Simulation summary

Crystal	Symmetry	Case	Functional	Remark	Result	experiment
monoclinic Na3LiSr2O4	No. 8	+2% biaxial strain in the (100) plane, other dimensions held	r2SCAN	-	lowest optical phonon at the zone centre (negative if imaginary) 90.43 cm⁻¹; mean electronic relative permittivity 3.119; long-wavelength refractive index (mean over directions) 1.766	-
B-type Sc2O3	C2/m	-	r2SCAN	without LO-TO splitting	highest zone-center phonon 686 cm⁻¹	Sc2O3 (Ia-3): highest zone-centre phonon 669 cm⁻¹ (powder, Raman)
hexagonal SrBi4Si3O13	No. 173	-	HSE06	-	calculated least direct gap 5.06 eV; calculated band gap with spin-orbit coupling 4.22 eV; calculated least direct gap with spin-orbit coupling 4.31 eV	-
trigonal MoSeS	No. 164	at 600 K	r2SCAN+rVV10	-	lattice thermal conductivity (a) 32 W/(m K); lattice thermal conductivity (b) 32 W/(m K); lattice thermal conductivity (c) 1.3 W/(m K)	-